Simulation summary

Calculations on ordered In0.5Al1.5NAs [Cm] with hybrid DFT (HSE06) yield a volume of 17 Å^3/atom.

Calculations on In6Pd5Ca3 [Pmmn] with DFT (r2SCAN) yield a volume of 21 Å^3/atom.

Calculations on SnGaCuRhLa [P4/nmm] with DFT (r2SCAN) yield a volume of 20 Å^3/atom.

Calculations on Hf3LuC4 [Cmmm] with DFT (r2SCAN) yield a volume of 13 Å^3/atom.

With DFT (r2SCAN), we obtain for GaAgPtPd [P4mm] a volume of 15 Å^3/atom.

With DFT-PBEsol, we obtain for Ni2IrCoV2Si6 [Pm] (1 + 1 superlattice) a volume of 14 Å^3/atom.

With r2SCAN+rVV10, we obtain for Ba2SrCu [Cmcm] a volume of 44 Å^3/atom.

With optB88-vdW, we obtain for ordered PtSe0.5S0.5 [Fmmm] a volume of 21 Å^3/atom.

Calculations on Ni6WMg [P4/mmm] with DFT (r2SCAN) yield a volume of 12 Å^3/atom.

Calculations on CdGa3 [Cmmm] (-1% uniaxial strain along [010]) with DFT-PBEsol yield a volume of 19 Å^3/atom.

Calculations on ordered Hf0.5Ti0.5Mn [P4/mmm] with DFT (r2SCAN) yield a volume of 16 Å^3/atom.

With DFT (r2SCAN), we obtain for Sn4AsI2Br3 [C2/m] a volume of 35 Å^3/atom.

With DFT (r2SCAN), we obtain for Mg13Au2 [P-1] a volume of 22 Å^3/atom.

With r2SCAN+rVV10, we obtain for Mg3(BO3)N [R3m] (no spin) a volume of 10 Å^3/atom.

Calculations on Al9Rh5Cu [R3] with MACE-MPA-0 (machine-learned potential) yield a volume of 16 Å^3/atom.

Calculations on AgNa5O4 [C2/m] with DFT (r2SCAN) yield a volume of 15 Å^3/atom.

With r2SCAN+rVV10, we obtain for ordered Ga0.5Al0.5Se0.5S0.5 [P3m1] a volume of 23 Å^3/atom.

With PET-OMat-S (machine-learned potential), we obtain for NiFe7 [Pmmm] a volume of 12 Å^3/atom.

With DFT (r2SCAN), we obtain for V4Fe2Si5 [Ibam] a volume of 12 Å^3/atom.

Calculations on PdGeS [Pca21] (-0.75% biaxial strain in the (010) plane) with optPBE-vdW yield a volume of 18 Å^3/atom.

With DFT (r2SCAN), we obtain for GaCaLiF6 [P312] a volume of 12 Å^3/atom.

With DFT (r2SCAN), we obtain for Sr6N3BrF2 [P-3m1] a volume of 21 Å^3/atom.

Calculations on Cu2GeS3 (copper germanium sulfide) [Imm2] with PET-OMAD-S (machine-learned potential) yield a volume of 18 Å^3/atom.

With r2SCAN+U+rVV10, we obtain for CoTlSbCl6 [P312] a volume of 29 Å^3/atom.

Calculations on CuInTeS [I212121] with DFT (r2SCAN) yield a volume of 26 Å^3/atom.

With DFT (r2SCAN), we obtain for CsSc(CO3)2 [C2/c] a volume of 14 Å^3/atom.

Experiment gives TiSe2 (P-3m1) a volume of 21.60 Å³/atom (diffraction). With DFT-PBEsol, we obtain for TiSe2 (titanium diselenide) [Fd-3m] a volume of 21 Å^3/atom.

Calculations on ordered CuMg0.5Cd0.5O2 [C2/m] with DFT (r2SCAN) yield a volume of 11 Å^3/atom.

With r2SCAN+rVV10, we obtain for a random alloy of CdSn0.5Ge0.5As2 [I-42d] a volume of 26 Å^3/atom.

Calculations on ordered Sc2Se1.5S0.5Te [C2] (+1% biaxial strain in the (010) plane) with DFT (r2SCAN) yield a volume of 27 Å^3/atom.

Calculations on Ag3Zn4Al2 [C2/m] with DFT (r2SCAN) yield a volume of 16 Å^3/atom.

Calculations on MoGdO5 [P21/c] with DFT (r2SCAN) yield a volume of 15 Å^3/atom.